ordered W0.625Mo0.375 in #123
functional: r2SCAN
absorption of a small sphere in water (400 to 700 nm): 9.6 μm²/μm³
absorption of a small sphere in water (700 to 1350 nm): 5.3 μm²/μm³

InNbTe2 (indium niobium telluride) in #187
functional: r2SCAN+rVV10
field gradient Vzz (In): 0.80 ×10²¹ V/m²
field gradient's asymmetry (In): 0.00
quadrupole coupling size (In): 14.9 MHz
highest NQR line (In): 2.48 MHz
field gradient Vzz (Nb): -5.50 ×10²¹ V/m²
field gradient's asymmetry (Nb): 0.00

LiTaO3 in Pnma
functional: HSE06
computed smallest direct gap: 4.158 eV
lab value: LiTaO3 (R3c): smallest direct gap 4.9 eV (298 K)

Na(H2S)(SeH) in C2/m
functional: r2SCAN+rVV10
electrons per atom (filled shells, H 1s): 0.7
band centre from the valence band top (filled shells, H 1s): -5.49 eV
electrons per atom (filled shells, Se 4p): 4.8
band centre from the valence band top (filled shells, Se 4p): -1.04 eV
electrons per atom (filled shells, S 3p): 4.6
band centre from the valence band top (filled shells, S 3p): -3.26 eV

BaHgSn in P63/mmc
functional: r2SCAN with spin–orbit coupling
remark: The undoped crystal's own electrons and holes change the coefficient by 10 μV/K or more up to 10²⁰ per cm³ at 300 K, up to 10²⁰ at 600 K and up to 10²⁰ at 900 K, and the second set's often at heavier doping and lower temperature too. Those values, of which some even have their sign reversed, hang on the overlap, and on giving electrons and holes the same relaxation time. r2SCAN can close a real gap
undoped Seebeck coefficient (300 K): 0 μV/K
undoped Seebeck coefficient (600 K): -19 μV/K
undoped Seebeck coefficient (900 K): -36 μV/K

KCuZrSe3 (potassium copper zirconium selenide) in #63
functional: r2SCAN
bulk over shear modulus: 1.63
longitudinal sound speed: 3.70 km/s
transverse sound speed: 2.15 km/s
mean sound speed: 2.39 km/s
Debye temperature: 245 K
minimum lattice thermal conductivity: 0.53 W/(m K)

CuZn2WO6 in P21/c
functional: r2SCAN
distance to the next valence band of its spin: 0.00 eV

La6P3SeS2 in C2/m
functional: r2SCAN+rVV10
remark: metallic, and in good metals electrons carry most of the heat
bulk over shear modulus: 1.75
longitudinal sound speed: 5.07 km/s
transverse sound speed: 2.89 km/s
mean sound speed: 3.21 km/s
Debye temperature: 319 K
minimum lattice thermal conductivity: 0.67 W/(m K)

intermetallic SrMg4Pd in #51
functional: r2SCAN
nearest neighbours (Mg–Pd): 2.66 Å
nearest neighbours (Sr–Pd): 3.16 Å

Pd2La2GeAs in #187, at 4 GPa
functional: PBEsol
volume: 21.1 Å³ per atom

K2Ce2PuS6 (potassium cerium plutonium sulfide) in #12
functional: r2SCAN+rVV10
states at the Fermi level: 1.12 per eV per atom

double perovskite ScCa2SbO6, at 600 K
functional: r2SCAN
lattice thermal conductivity (a): 3.5 W/(m K)
lattice thermal conductivity (b): 3.5 W/(m K)
lattice thermal conductivity (c): 3.6 W/(m K)

LuRaSi4N7 in #186
functional: r2SCAN
hole mass (in the ab plane): 9.5 m_e
hole mass (along c): 0.90 m_e

BeSiAsP in I212121
functional: r2SCAN
bulk over shear modulus: 1.31
longitudinal sound speed: 7.43 km/s
transverse sound speed: 4.57 km/s
mean sound speed: 5.05 km/s
Debye temperature: 576 K
minimum lattice thermal conductivity: 1.4 W/(m K)

RbNp2F8 (rubidium neptunium fluoride) in #12
functional: r2SCAN+U
energy above hull: 10 meV/atom
density: 6.78 g/cm³

C8H8N2S in #2
functional: r2SCAN+rVV10
volume: 9.8 Å³ per atom
lab value: volume 10.66 Å³/atom (298 K, diffraction)

MnNi3 in I4/mmm
functional: r2SCAN
density of states within about 0.2 eV of the Fermi level: 0.631 states/eV per atom
spin polarisation near the Fermi level: -59.92 %
largest spin moment on one atom: 3.616 μB
lab value: MnNi3 (Cu3Au type, ordered, Pm-3m): ordered moment 3.18 μB (for Mn, 298 K, neutron diffraction)

Pd6Sr2SiP in #166
functional: r2SCAN
field gradient Vzz (P): 2.47 ×10²¹ V/m²
field gradient's asymmetry (P): 0.00

I-42d CdSnAs2(110) on P-4m2 InGaSb2(112) [zincblende (110)], fit 2
functional: r2SCAN+rVV10
remark: not checked against measurements
valence offset (film less substrate): -0.58 eV
conduction offset (film less substrate): -0.44 eV

LiGe3P3 in P4/m
functional: a learned potential, on slabs that it relaxed and DFT didn't
mean surface energy of the equilibrium shape, from slabs that a learned potential relaxed and DFT didn't: 0.50 J/m²
share of the equilibrium shape on its main form of face, from slabs that a learned potential relaxed and DFT didn't: 77 %
flatness of the equilibrium shape, from slabs that a learned potential relaxed and DFT didn't: 1
elongation of the equilibrium shape, from slabs that a learned potential relaxed and DFT didn't: 2.25
sphericity of the equilibrium shape, from slabs that a learned potential relaxed and DFT didn't: 0.80

CaMn4O8 (calcium manganese oxide) in #12
functional: r2SCAN+U
electron effective mass: 1.90 electron masses

In5B2PSb6 in R3m
functional: PBEsol
formation energy: 0.22 eV per atom

FrBiO3 (francium bismuth oxide) in #148
functional: r2SCAN
energy above hull: 0.0 meV/atom
density: 7.33 g/cm³
formation energy with spin-orbit coupling: -1.105 eV/atom

Ca2Ba2P2Se in #139
functional: r2SCAN+rVV10
remark: has imaginary modes
most imaginary phonon frequency: -129 cm-1
highest phonon frequency: 402 cm-1
highest longitudinal phonon frequency at gamma: 402 cm-1